First-principles data

La2Pt4In3Si (P-4m2)
functional: DFT-r2SCAN
ε″ (interband, 3 eV): 8.1
ε″ (interband, 5 eV): 7.2

BaFeTe3 (P21/c)
functional: DFT-r2SCAN
volume per atom: 33.0 A^3/atom

ThCu5Hg (Pnma)
functional: DFT-r2SCAN
crystallographic density Dx: 11.36 g/cm3
energy relative to competing phases: -21 meV atom⁻¹
E_coh: 3.87 eV atom⁻¹
density of states at the Fermi energy: 0.56 per eV per atom

PdPt7Bi2Sb2 (I4/mmm)
functional: DFT-r2SCAN
width of the photon-energy range with hyperbolic dispersion: 0.00 eV
average interband ε₂ between 800 and 2500 nm: 46

InGa3O6 (R-3)
functional: DFT-r2SCAN
crystallographic density Dx: 6.368 g/cm3
average distance from each atom to its closest neighbor: 1.939 Å
lattice parameter a: 5.200 Å
c-axis length: 14.03 Å
⟨d⟩ from the Ga site to its 6 NNs: 2.023 Å

Pb5ZrTi4O15 (Cmm2)
functional: DFT-r2SCAN
pressure derivative of the band gap: -25.5 meV/GPa
calculated hydrostatic deformation potential of the gap (dE_g/dlnV): 1.46 eV
bulk modulus under hydrostatic loading: 57.2 GPa

TiWS2Te2 (P-6m2)
functional: DFT-r2SCAN
remark: doubtful: the cells may be in different spin or electronic states, so their differences needn't come from the stated change
total magnetic moment per atom: 0.02 μB per atom

Nb3Au (P4/mmm)
functional: DFT-r2SCAN
color coordinate L*: 81
CIELAB a*: -2
yellowness (b*): 2
chroma C*: 3

BaAl4S7 (Pmn21), sulfur on the aluminum site (SAl), site 4b, x/a = 0.25, y/b = 0.18, z/c = 0.42
functional: r2SCAN with HSE06 band edges
remark: further charges may be stable
(0/1-) charge transition level above the VBM: 1.45 eV
(0/1-) charge transition level below the CBM: 2.70 eV
(1-/3-) charge transition level above the VBM: 2.49 eV
(1-/3-) charge transition level below the CBM: 1.67 eV

CaRuRhAs2 (I-4m2)
functional: DFT-r2SCAN
bulk modulus: 78 GPa

ZrTaTe4 (P-3m1)
functional: r2SCAN+rVV10
unscreened plasma energy of the conduction electrons: 3.29 eV
minimum unscreened plasma energy over polarizations: 0.97 eV
first (lowest) plasmon energy: 17.74 eV
total solar absorptance of an opaque surface: 56 %
VLT (10 nm film): 58 %
width of the photon-energy range with hyperbolic dispersion: 0.24 eV

a-SiN1.333, hydrogen at the nitrogen position (HN), avg. over sites
functional: DFT-r2SCAN
remark: the same calculation in HSE06 failed its lab check in oxides; a learned potential made the glass
(2+/1+) charge transition level above the VBM: 1.24 eV
(1+/0) charge transition level above the VBM: 0.37 eV
(0/1-) charge transition level above the VBM: 2.54 eV
(2+/0) charge transition level above the VBM: 0.81 eV

CuFeBr2I2 (P1), -1% biaxial strain in the (001) plane
functional: r2SCAN+rVV10
total magnetic moment per atom: 0.00 μB per atom

Zr3As (I-4)
functional: WC
near-Fermi-level density of states (DOS, window half-width ≈ 0.4 eV): 0.869 states/eV per atom

bismuthinite (Bi2S3) (Pnma)
functional: GW (G0W0 from r2SCAN)
calculated energy gap: 1.98 eV
lab value: band gap = 1.3 eV (orthorhombic)

Hg2Mg5S4Se3 (R3m), +3% equibiaxial strain in (11-20)
functional: DFT-HSE06
calculated Eg (direct): 0.991 eV
strain-induced change in total energy: 11.62 meV atom⁻¹
mean in-plane stress (negative in compression): 2.535 GPa

Be/a-HfSiO4
functional: r2SCAN with HSE06 band edges
remark: a learned potential made the glass; doubtful
p-SBH: 4.858 eV

RbGeCl2F (P21/m)
functional: r2SCAN+rVV10
calculated Eg (direct): 4.57 eV

LaPd4In3 (R-3m)
functional: DFT-r2SCAN
calculated energy gap: 0.00 eV

Ti4CuAlC2 (P-6m2)
functional: DFT-r2SCAN
ΔEf: -0.62 eV atom⁻¹

RhBi3Te (P21/m)
functional: r2SCAN+rVV10
single-crystal elastic constant C46: -4.7 GPa

Ti8Al4C3O (P-3m1)
functional: DFT-r2SCAN
ε″ (interband, 0.5 eV): 43
ε″ (interband, 0.75 eV): 36
ε″ (interband, 1 eV): 29
ε″ (interband, 1.25 eV): 25
ε″ (interband, 1.5 eV): 19
ε″ (interband, 2 eV): 17

Si35C37 (P-42m)
functional: DFT-HSE06
volume per atom: 10.1 A^3/atom

RbPa2Br8 (P-1)
functional: r2SCAN+rVV10 shifted to the HSE06 gap
calculated onset energy in excess of the band gap Eg: 0.02 eV
photon energy at which the direct absorption coefficient reaches 10 μm⁻¹: 0.81 eV
linear absorption coefficient (direct transitions, 589 nm): 1.5 per μm
limiting efficiency of a 0.5-micrometre-thick solar cell based on the direct absorption spectrum: 22.7 %